First-principles data

| crystal | space group | functional | mean atomic volume [Å³/atom] | lab value |
|---|---|---|---|---|
| RbNi2P2 (rubidium nickel phosphide) | Cmcm, orthorhombic | r2SCAN+rVV10 | 20 | - |
| Cs4KGdTe4 (cesium potassium gadolinium telluride) | I222, orthorhombic | PBE | 55 | - |
| Y8Th3Co6Cd2 intermetallic | Cm, monoclinic | PBE | 24 | - |
| EuRe4B4 (europium rhenium boride) | P4_2/n, tetragonal | r2SCAN | 13 | - |
| RbFe2F6 | Pnma | r2SCAN+U | 15 | volume 14.78 Å³/atom (296 K, diffraction) |
| C1 Hf1 N2 Nb2 | I4/mmm, tetragonal | LDA | 11 | - |
| ThNbN3 (thorium niobium nitride) | Pm-3m, cubic | r2SCAN | 13 | - |
| Li8PbO6 (lithium lead oxide) | R-3, rhombohedral | PET-MAD-S 1.6 (machine-learned potential) | 9 | volume 9.24 Å³/atom (diffraction) |